DFT results

Within rVV10, Sn3S4Se2 (C2/m) (-4.5% uniaxial strain along [010]) is found to have a lowest Γ-point phonon frequency excluding acoustic modes (imaginary reported as negative) of 43.93 1/cm.
ordered Sn0.1Si0.3Ge0.6 (Cm) (at 8 GPa) was studied in HSE06, where its lowest Γ-point phonon frequency excluding acoustic modes (imaginary reported as negative) equals 64.55 1/cm.
Within r²SCAN+rVV10, SiSeH2 (Cm) is found to have a lowest Γ-point phonon frequency excluding acoustic modes (imaginary reported as negative) of 74.01 1/cm.
L12-ordered Au3Cu was studied in PET-OMat-S (machine-learned potential), where its lowest Γ-point phonon frequency excluding acoustic modes (imaginary reported as negative) equals 75.32 1/cm.
Within PBEsol, BaHgSe2 (Amm2) (+2% uniaxial strain along [100], other dimensions held) is found to have a lowest Γ-point phonon frequency excluding acoustic modes (imaginary reported as negative) of 25.33 1/cm.
Within PBEsol, BaSr2CaTe4 (P2/m) is found to have a lowest Γ-point phonon frequency excluding acoustic modes (imaginary reported as negative) of 45.48 1/cm, an average high-frequency dielectric constant of 6.426 and a long-wavelength index of refraction (isotropic average) of 2.535.
WAl2 (Cmcm) (at 6 GPa) was studied in PBEsol, where its lowest Γ-point phonon frequency excluding acoustic modes (imaginary reported as negative) equals 129.8 1/cm.
SrAl2Y (Fm-3m) was studied in LDA, where its lowest Γ-point phonon frequency excluding acoustic modes (imaginary reported as negative) equals 144.3 1/cm.
Within r²SCAN, Ba3P2O2Se6 (P-3m1) (-1.5% biaxial strain in the (0001) plane) is found to have a lowest Γ-point phonon frequency excluding acoustic modes (imaginary reported as negative) of -26.39 1/cm, an average high-frequency dielectric constant of 4.730 and a long-wavelength index of refraction (isotropic average) of 2.175.
Fe3Ge (Pm-3m) (-3% uniaxial strain along [111]) was studied in BEEF-vdW, where its lowest Γ-point phonon frequency excluding acoustic modes (imaginary reported as negative) equals 169.5 1/cm.
Hg2GeTe4 (I-4) was studied in rev-vdW-DF2, where its lowest Γ-point phonon frequency excluding acoustic modes (imaginary reported as negative) equals 31.13 1/cm.
Within r²SCAN, Hf4TaW3Si4 (I-42m) (-1.5% biaxial strain in the (001) plane) is found to have a lowest Γ-point phonon frequency excluding acoustic modes (imaginary reported as negative) of -28.03 1/cm.
CaLaPd6Au4 (Immm) was studied in r²SCAN, where its lowest Γ-point phonon frequency excluding acoustic modes (imaginary reported as negative) equals -26.80 1/cm.
ZrMoZn4 (F-43m) (+0.5% biaxial strain in the (111) plane) was studied in PBEsol, where its lowest Γ-point phonon frequency excluding acoustic modes (imaginary reported as negative) equals 98.08 1/cm.
Rh4IrAl5 (P4/mmm) was studied in PBEsol, where its lowest Γ-point phonon frequency excluding acoustic modes (imaginary reported as negative) equals 71.92 1/cm, its phonon-limited in-plane resistivity ρab at room temperature equals 5.239 uOhm cm, its phonon contribution to the c-axis resistivity at room temperature equals 5.633 uOhm cm, its electron-phonon coupling strength λ equals 0.123 and its electron MFP at room temperature equals 54.12 nm.
Within r²SCAN, Zr3N2 (R-3m) (at 4.5 GPa) is found to have a lowest Γ-point phonon frequency excluding acoustic modes (imaginary reported as negative) of 101.3 1/cm.
ordered InP0.5As0.5 (P3m1) was studied in MACE-MPA-0 (machine-learned potential), where its lowest Γ-point phonon frequency excluding acoustic modes (imaginary reported as negative) equals 39.62 1/cm.
M'-type LuTaO4 (+2.4% biaxial strain in the (100) plane) was studied in r²SCAN, where its lowest Γ-point phonon frequency excluding acoustic modes (imaginary reported as negative) equals 66.96 1/cm, its average high-frequency dielectric constant equals 4.357 and its long-wavelength index of refraction (isotropic average) equals 2.087. As measured, unstrained LuTaO4 (M'-type fergusonite, P2/a, P2/c) has an electronic permittivity of 4.18 (ceramic, 300 K, infrared reflectivity fit).
Sn4Se3Te (R-3m) (+1.5% biaxial strain in the (0001) plane, other dimensions held) was studied in PET-OMat-S (machine-learned potential), where its lowest Γ-point phonon frequency excluding acoustic modes (imaginary reported as negative) equals -54.32 1/cm.
BiAsSe3 (R3m) was studied in BLYP+D3(BJ), where its lowest Γ-point phonon frequency excluding acoustic modes (imaginary reported as negative) equals 55.16 1/cm.
ordered Ta0.5Nb0.5As (Imm2) (+2.4% biaxial strain in the (001) plane) was studied in LDA, where its lowest Γ-point phonon frequency excluding acoustic modes (imaginary reported as negative) equals 130.1 1/cm.
BaAgIn2Ge (Imm2) was studied in HSE06, where its lowest Γ-point phonon frequency excluding acoustic modes (imaginary reported as negative) equals 27.30 1/cm.
monoclinic GaTe (C2/m) (+1.5% uniaxial strain along [010]) was studied in rVV10, where its lowest Γ-point phonon frequency excluding acoustic modes (imaginary reported as negative) equals 38.57 1/cm.
ordered TaGe0.25Sn0.75 (Cm) was studied in HSE06, where its lowest Γ-point phonon frequency excluding acoustic modes (imaginary reported as negative) equals 55.96 1/cm.